Formula & Symmetry & Case & observed & Functional & Remark & Result \\
\hline
Ba2InGa4Ge3 & P-4m2 & - & - & r2SCAN & - & volume-normalized absorption cross section of a small nanosphere in water (400–700 nm) 11 μm²/μm³; volume-normalized absorption cross section of a small nanosphere in water (700–1350 nm) 4.2 μm²/μm³ \\
Xe (xenon) & Fm-3m & - & Xe (solid, Fm-3m): exciton binding energy = 1 eV (single crystal, n=1 Frenkel exciton), refractive index = 1.49 (at 488 nm, 60 K) & HSE06+BSE & doubtful: the result may owe much to the strain of another method's geometry & binding energy Eb of the lowest-energy direct exciton 1.524 eV; excitation energy of the lowest-lying bright excitonic state 5.859 eV; n_BSE(589 nm) 1.597 \\
B3PAsSb & Imm2 & - & - & vdW-DF & - & lowest q = 0 optical phonon frequency ν_opt (minus sign if imaginary) 139.8 cm^-1 \\
Sr6Ga5N & R-3c & - & - & r2SCAN & - & Sr–N nearest-neighbor distance 2.59 Å; Ga–Ga nearest-neighbor distance 2.70 Å \\
NH4LiSO4 & Pna21 & (010) surface, ending in H over H, NO and 2 H & - & r2SCAN & - & shift of the outer H atoms toward the vacuum, relative to the slab midplane -0.22 Å \\
Ba3CrSn2O9 & C2/m & - & - & r2SCAN+U shifted to the HSE06 gap & - & computed onset energy in excess of the band gap Eg 0.52 eV; direct absorption edge (α = 10 μm⁻¹) 3.63 eV; direct optical absorption coefficient α at λ = 589 nm 0.00 per μm; theoretical maximum power conversion efficiency of a 0.5 μm thick solar cell from direct absorption 8.5 % \\
Gd2MgNi2 & P4/mbm & - & - & r2SCAN, with independent particles & - & extinction coefficient k of the film at 248 nm 2.03; film n at 248 nm 1.14 \\
PtSc2SnO6 & R3 & - & - & r2SCAN & - & V/N 12.2 Å³ per atom \\
TiCo2Ge & Pm-3m & - & TiCo2Ge (Fm-3m): formation enthalpy = -237 kJ/mol (at 298 K, by direct synthesis calorimetry) & PET-OMat-S (machine-learned potential) & - & ΔEf -0.35 eV atom⁻¹ \\
ScZr2In & I4/mmm & species: O2, start: crystal & - & r2SCAN & the crystal is unstable & energy released on O2 uptake 13.73 eV per molecule \\
Ba2Sc2Ge2O & I4/mmm & - & - & r2SCAN+rVV10 & metallic, and in good metals electrons carry most of the heat & Pugh's ratio B/G 1.31; longitudinal speed of sound 4.24 km/s; vt 2.61 km/s; Debye sound velocity vD 2.88 km/s; θD 295 K; theoretical minimum κL 0.62 W/(m K) \\
BaSrMgTaO6 & F-43m & neutral Mg on the Sr site, 40-atom cell & - & r2SCAN & - & N(E) within ~0.4 eV of EF 0.692 states/eV per atom \\
BaNiGe & Pnma & - & - & r2SCAN & - & average on-site force constant of Ba 47 N/m; average on-site force constant of Ni 133 N/m; average on-site force constant of Ge 123 N/m \\
pseudobrookite-type Sc2TiO5 & - & at 600 K & - & r2SCAN & - & lattice component of thermal conductivity (κl) 4.6 W/(m K); isotopically pure lattice thermal conductivity 4.6 W/(m K); κL at 100 nm grain size 3.7 W/(m K); lattice thermal diffusivity 1.5 mm²/s; isochoric heat capacity per unit volume 3.05 MJ/(m³ K); heat-capacity-weighted phonon–phonon linewidth in per cent of frequency 5.8 \\
(111)-oriented LaPd2Al2 surface & P4/nmm & - & - & r2SCAN & - & E_surf 1.30 J m⁻² \\
Y3HfPd12 & P4/mmm & - & - & r2SCAN & - & ρλ along the worst axis 28.2 ×10⁻¹⁶ Ω m² \\